Within r2SCAN, Cs$_2$SrTa$_2$O$_7$ (I4/mmm, #139) is found to have a bulk modulus of 69 GPa.

In experiments on CuInS2 (I-42d), the bulk modulus is 75 GPa. roquesite (CuInS$_2$) was studied in PBEsol, where its bulk modulus equals 76 GPa.

Sm$_2$Ni$_3$Zn (R$\bar{3}$m, #166) was studied in PBE, where its bulk modulus equals 97 GPa.

As measured, MgS (Fm-3m) has a bulk modulus of 78.9 GPa (powder, high-pressure equation of state). Within PBE, rock-salt MgS is found to have a bulk modulus of 75 GPa.

Within r2SCAN+rVV10, LiAlSi (F-43m) is found to have a bulk modulus of 68 GPa.

half-Heusler HfPtGe (F$\bar{4}$3m, #216) was studied in LDA, where its bulk modulus equals 175 GPa.

IrCuAl (P3m1) was studied in SevenNet-0 (machine-learned potential), where its bulk modulus equals 197 GPa.

B$_4$AsN$_3$ (P$\bar{4}$3m, #215) was studied in LDA, where its bulk modulus equals 282 GPa.

VOTe (Cmmm, #65) was studied in PET-OMat-S (machine-learned potential), where its bulk modulus equals 91 GPa.

Within PBEsol, HfSiC2 (P-4m2) (+0.75% biaxial strain in the (001) plane) is found to have a bulk modulus of 170 GPa.

CuSi$_2$P$_3$ (Cmc2$_1$, #36) (no spin) was studied in r2SCAN, where its bulk modulus equals 105 GPa.

MgZnO$_2$ (R$\bar{3}$m, #166) (+4.5% biaxial strain in the (0001) plane) was studied in PBEsol, where its bulk modulus equals 131 GPa.